Computed values

At the DFT (r2SCAN) level, C₄Hf₃Sc (space group P2/m) shows a ρ of 10.13 g cm⁻³, a formation energy with respect to competing phases of 14 meV/atom, a cohesive energy of 7.65 eV per atom and a density of states at the Fermi level of 0.15 per eV per atom. At the DFT (r2SCAN) level, GaMg₂ (space group P-62c) shows a N(E_F) of 0.29 per eV per atom. According to rVV10, ordered PdSI₀.₅Br₁.₅ (space group Pm) has a wavenumber of the lowest-lying optical phonon at the Brillouin zone centre (negative if imaginary) of -81.21 1/cm. At the PBEsol+SOC level, C₄H₁₂Cl₂CuN₂₀ (space group P4nc) shows a highest spin magnetic moment among all atomic sites of 0.599 Bohr magnetons and a max. abs. orbital moment on a single atom of 0.087 Bohr magnetons. At the DD-RSH-CAM level, Hf on Ga's site in zinc-blende GaAs (space group F-43m) shows a zero-phonon transition energy for hole capture by the q = 0 defect of 1.37 eV, a Franck–Condon shift for hole capture at charge 0 of 0.12 eV, a mean phonon energy E_ph for capture of a hole by the 0 charge state of 24 meV, a lower bound on the HR factor for hole capture at charge 0 of 4.9, a classical activation energy for non-radiative capture of a hole by the defect with charge 0 of 3.32 eV and a vertical emission energy for radiative hole capture by the 0 state of 1.25 eV. At the DFT (r2SCAN) level, Au₃Mg₂Sn (space group P4/mmm) shows a maximum ρλ over the transport axes of 18.9 ×10⁻¹⁶ Ω m². At the GW (G0W0 from r²SCAN) level, C₁₈H₁₀S₄ (space group P-1) shows a calculated bandgap energy of 2.12 eV. At the DFT (r2SCAN) level, BiCu₃Ni₄O₁₂ (space group Im-3) shows a magnetization M of 0.20 μB per atom. At the DFT (r2SCAN) level, full-Heusler Co₂MnSn (+3% uniaxial strain along [110], other dimensions held) shows an electronic density of states near the Fermi level (within about 0.2 eV) of 0.522 states/eV per atom, an average Fermi velocity of 4.289 10⁵ m/s, a spin polarisation of the electronic states near the Fermi level of -1.41 %, a highest spin magnetic moment among all atomic sites of 3.520 Bohr magnetons, an E_strained − E_unstrained of 10.72 meV/atom and a σ_uniaxial (tensile > 0) of 8.390 GPa. Experimentally, unstrained Co2MnSn (L2_1, Fm-3m) has an ordered moment of 3.6 μB (for Mn). According to DFT (r2SCAN), the neutral gallium vacancy in chalcopyrite In₀.₅Ga₀.₅P (Ga-rich) (remark: ends as P on Ga's site beside a vacancy of P) has an energy of formation with atoms fixed at their unrelaxed positions of 4.87 eV and a total moment difference (final − initial) of 1 Bohr magnetons. According to DFT (r2SCAN), GePt₂Zr₂ (space group P4/mbm) has a bulk modulus B_0 of 163 GPa. At the r²SCAN+rVV10 level, R32 Ni3S2(01-12) on P-4m2 Ga2AsP(100) [zincblende (110)] shows a smallest cross-interface atomic separation of 2.25 angstrom and an interface dipole of -0.49 eV. At the DFT (r2SCAN) level, La₃MgZn₂ (space group P4/mmm) shows an average Bader volume of La of 27.9 Å³, an average Bader volume of Mg of 29.0 Å³ and an average Bader volume of Zn of 27.9 Å³. According to DFT (r2SCAN), Ca₂MgO₇Si₂ (space group P2₁/c) has a static relative permittivity of 12.1. In experiments on Ca2MgO7Si2 (P-421m), the static permittivity is 8 (along c, 295 K, capacitance). According to DFT (r2SCAN), IrMg₃ (space group P6₃/mmc) has a Δa/a (%) per 1% ΔV/V of 0.32 and a percentage change in lattice constant c for a volume change of 1% of 0.37. At the r²SCAN+rVV10 level, the 119Sn Mössbauer spectrum of Ag₂SSnTe₃Zn (space group Cm) shows a Sn isomer shift δ (vs. CaSnO₃ or SnO₂) of 1.86 mm/s, a ΔE_Q(Sn) of -0.32 mm/s, a V_zz(Sn) of 3.48 ×10²¹ V/m² and a Sn quadrupolar asymmetry parameter η_Q of 0.85. At the r²SCAN+rVV10 with HSE06 band edges level, P63/mmc InSe(0001) on Pnnm RuAs2(010) shows a valence band offset ΔE_v (positive if lower in the substrate) of 0.15 eV and a conduction band offset ΔE_c (positive if lower in the substrate) of 0.27 eV. According to DFT (r2SCAN), Ta2NbPt8 (space group C2/m) has a D(E_F) with spin-orbit interaction of 0.38 per eV per atom and a cohesive energy including spin-orbit coupling of 6.37 eV per atom. According to Boltzmann equation in r²SCAN, Cr₂MnSe₄ (space group C2/m) has an off-diagonal fraction κ_OD/κ_L at 300 K (BTE, r2SCAN) of 3.21 % and a r2SCAN BTE mode-averaged phonon linewidth normalized by frequency at 300 K of 1.35 %. At the hybrid DFT (HSE06) level, Ga on Mg's site next to Ti on Mg's site in MgO (space group Fm-3m) (remark: shallow levels aren't counted) shows a highest stable charge state of 3 e and a min. stable charge state of -1 e. At the DFT (r2SCAN) level, Ce2Zn17 (space group P63/mmc) shows a Fermi-level DOS projected onto Ce 5d orbitals (per eV per Ce atom) of 0.71 and a Fermi-level DOS projected onto Zn 3d orbitals (per eV per Zn atom) of 0.006. According to r²SCAN+U, BaF₆MnNa₂ (space group R3) has an energy above the convex hull of 61 meV/atom and a ρ of 3.90 g cm⁻³. According to DFT (r2SCAN), KLi2As (space group Pmmn) has a stiffness coefficient c44 of 13.8 GPa, a stiffness coefficient c55 of 9.6 GPa and a stiffness coefficient c66 of 27.0 GPa. At the DFT (r2SCAN) level, Au₂NPdSr₆ (space group P2₁/c) shows a distance between the nearest strontium and nitrogen atoms of 2.60 angstrom, a distance between the nearest strontium and palladium atoms of 3.02 angstrom and a distance between the nearest strontium and gold atoms of 3.17 angstrom.